crystal & space group & case & method & result & expt. \\
\hline
CdAl4SbAs3Se & Pm & - & GGA-PBEsol & calculated lowest direct bandgap 0.758 eV & - \\
(11$\bar{2}$0) CdAlSbSe surface & #160 & 19.5 Å slab & r2SCAN+D4 & calculated lowest direct bandgap 1.291 eV & - \\
Sr$_2$ScSbO$_6$ & #87 & (110) biaxial strain, ε$_∥$ = +1.6%, ε$_⊥$ = 0 & r2SCAN+rVV10 & calculated lowest direct bandgap 4.292 eV & - \\
CdGa4P4Se & R3m & on the lattice of CdAl4P4Se & vdW-DF-cx & calculated lowest direct bandgap 1.107 eV & - \\
Ga2AlNP2 & I-4m2 & (100) surface, 7.3 Å film & HISS & calculated lowest direct bandgap 1.988 eV & - \\
orthorhombic CuGaSiO₄ & Imma, #74 & fixed CuInSiO₄ cell & HSE12s & calculated lowest direct bandgap 1.310 eV & - \\
Au$_2$Ga$_2$SeS$_3$ & #8 & - & HSE06 & calculated lowest direct bandgap 2.609 eV & - \\
Rb2PdI6 & Fm-3m & (111) surface, 6.4 Å film & GGA-PBEsol & calculated lowest direct bandgap 0.456 eV & - \\
Cd$_2$Hg$_3$Te$_5$ & #119 & - & HSE06 & calculated lowest direct bandgap 0.469 eV & - \\
MoCl$_6$ & #162 & - & RS-DDH & calculated lowest direct bandgap 2.460 eV & - \\
ramsdellite-type TiO$_2$ & - & +2% isotropic strain within the (100) plane & r²SCAN & calculated lowest direct bandgap 2.986 eV & unstrained TiO2 (anatase, I41/amd): smallest direct gap = 3.5 eV \\
Ga$_3$AlBP$_5$ & #160 & uniaxially strained by -2.25% along [11$\bar{2}$0], zero transverse strain & HSE06 & calculated lowest direct bandgap 1.529 eV; strain energy E$_s$ 5.377 meV/atom; axial stress under uniaxial loading (tensile positive) -4.184 GPa & - \\
ZnGa2HfN4 & I-42m & - & DD-r2SCANH+SOC & calculated lowest direct bandgap 4.288 eV & - \\
B$_4$PAsSb$_2$ & #38 & -0.75% isotropic strain within the (010) plane & GGA-PBEsol & calculated lowest direct bandgap 0.588 eV & - \\
Bi2SO6 & Cmce & - & N12-SX & calculated lowest direct bandgap 2.618 eV; median of the energy distribution of optical transitions 7.819 eV & - \\
Cd$_3$Zn$_2$Se$_4$Te & #44 & - & HSE06 & calculated lowest direct bandgap 1.261 eV; reciprocal of the direction-averaged inverse hole effective mass 0.506 m_e & - \\
LiYBr4 & P2/m & - & HSE06+D3 & calculated lowest direct bandgap 4.322 eV & - \\
KYSTe & #160 & - & EV93 & calculated lowest direct bandgap 2.480 eV & - \\
Ga$_7$PSb$_6$ & #119 & - & HSE06 & calculated lowest direct bandgap 0.797 eV & - \\
CdHgZn$_3$Se$_5$ & #44 & +1% isotropic strain within the (001) plane & GGA-PBEsol & calculated lowest direct bandgap 0.422 eV & - \\
BN & #216 & - & HSE06 & calculated lowest direct bandgap 10.60 eV & BN (hexagonal (layered), P63/mmc): smallest direct gap = 6.42 eV (film, 300 K, photocurrent excitation spectroscopy) \\
Nb$_2$O$_5$ & #12 & +0.8% strain applied along the [100] axis & HSE06 & calculated lowest direct bandgap 4.150 eV & unstrained Nb2O5 (orthorhombic, Pbam): band gap = 3.5 eV \\
CaH2S2 & P-3m1 & - & r2SCAN+D3(BJ) & calculated lowest direct bandgap 4.293 eV & - \\
AlBNP & #156 & +1.5% isotropic strain within the (0001) plane & HSE06 & calculated lowest direct bandgap 2.205 eV & - \\
ZnS & #156 & +2% isotropic strain within the (10$\bar{1}$0) plane & DD-r2SCANH & calculated lowest direct bandgap 3.675 eV & unstrained ZnS (β, F-43m): band gap = 3.6 eV (0 K) \\
perovskite-type CdGeO$_3$ & - & - & HSE06 & calculated lowest direct bandgap 2.895 eV & - \\
Y$_4$Se$_3$STe$_2$ & #5 & - & HSE06 & calculated lowest direct bandgap 2.544 eV & - \\
In3AlAs4 & P3m1 & +1.5% biaxial strain in the (0001) plane, other dimensions held & DD-RSH-CAM & calculated lowest direct bandgap 0.694 eV & - \\
Zr3S3SeTe2 & Cm & +3% biaxial strain in the (001) plane, other dimensions held & HSE06+D3(BJ) & calculated lowest direct bandgap 1.149 eV & - \\
Hf$_2$ZrSiO$_8$ & #111 & - & HSE06 & calculated lowest direct bandgap 5.654 eV; median of the energy distribution of optical transitions 11.12 eV & - \\
Mg$_3$Zn$_4$S$_5$Se$_2$ & #160 & +3.6% shear, axes [0001] and [11$\bar{2}$0] & mBJ & calculated lowest direct bandgap 3.333 eV & - \\
Th3P4-type Zr$_3$N$_4$ & - & - & HISS & calculated lowest direct bandgap 2.050 eV & band gap = 1.6 eV (cubic Th3P4 type, direct; spectroscopy combined with theory, soft X-ray spectroscopy) \\